DFT results

ScInN2 (scandium indium nitride) (#115) by PET-MAD-S 1.6 (machine-learned potential) → volume per atom 15.1 Å³/atom
GaAl3Sb2As2 (#115) by PBEsol → aggregate shear-wave velocity VS 2.783 km s⁻¹, Debye temperature from elastic wave velocities 311.9 K
BiTe2 (bismuth telluride) (#129) by r2SCAN+rVV10, from the optical spectrum → plasma frequency of the conduction electrons 6.56 eV
Ba-Pd-Pt compound Ba6PdPt (#149) by r²SCAN → ΔEf -0.47 eV atom⁻¹
huntite-type CeSc3(BO3)4 by r²SCAN → mass density 3.83 g/cm^3, energy above the convex hull of competing phases -6 meV/atom, cohesive energy of the solid 7.03 eV atom⁻¹
AlBP2 (P3m1) by PBEsol on HSE06 bands with spin–orbit coupling → orientation-averaged electron mobility at 300 K 608.3 cm²/(V s), basal-plane electron mobility at 300 K 543.7 cm²/(V s), electron mobility μe in the c direction at 300 K 737.5 cm²/(V s), electron mobility parallel to the applied stress at 300 K 543.7 cm²/(V s), electron mobility μe at 300 K averaged over directions normal to the stress axis 640.6 cm²/(V s), orientation-averaged mobility of holes at 300 K 270.1 cm²/(V s)
SnSiO3 (#148) by PBE (remark: doubtful: it includes the strain energy of another functional's geometry) → ΔEf -2.05 eV atom⁻¹
HfBO (#164) by r2SCAN+rVV10 → mass density 9.66 g/cm^3, energy above the convex hull of competing phases 388 meV/atom, cohesive energy of the solid 7.37 eV atom⁻¹, DOS at the Fermi level 0.17 per eV per atom
TaWC (P3m1), on the lattice of TaNbC by PET-OMAD-S (machine-learned potential) → lowest zone-centre optic mode frequency (negative when imaginary) 103.1 cm-1
TaIr3 (P63/mmc) by PBE → K0 326 GPa
WS2, sheet, +3% biaxial strain in its plane by revPBE → valence band maximum below the vacuum level 5.44 eV
ZnCo3O4 (zinc cobalt oxide) (#186) by r2SCAN+U → mass density 5.33 g/cm^3, energy above the convex hull of competing phases 5 meV/atom
NaCa2GdS4 (sodium calcium gadolinium sulfide) (#139) by r²SCAN → calculated band gap 2.63 eV
LuRu2C2 (lutetium ruthenium carbide) (#164) by r²SCAN → mass density 10.65 g/cm^3, energy above the convex hull of competing phases 75 meV/atom, cohesive energy of the solid 6.63 eV atom⁻¹, DOS at the Fermi level 0.56 per eV per atom
CaZnPH (#129) by PBE → mass density 3.55 g/cm^3, energy above the convex hull of competing phases 18 meV/atom, cohesive energy of the solid 2.83 eV atom⁻¹
ZrN (zirconium nitride) (#225), in the unit cell of ZrC by PBE → density of states within about 0.2 eV of the Fermi energy 0.359 states/eV per atom, avg. Fermi velocity vF 9.637 10⁵ m/s, ħω_p (directional average) 8.394 eV, direction-averaged ρλ 6.900 10⁻¹⁶ Ω m² [lab value: ZrN (Fm-3m): plasma energy 7.35 eV (film, 295 K, Drude-Lorentz fit to published optical spectra)]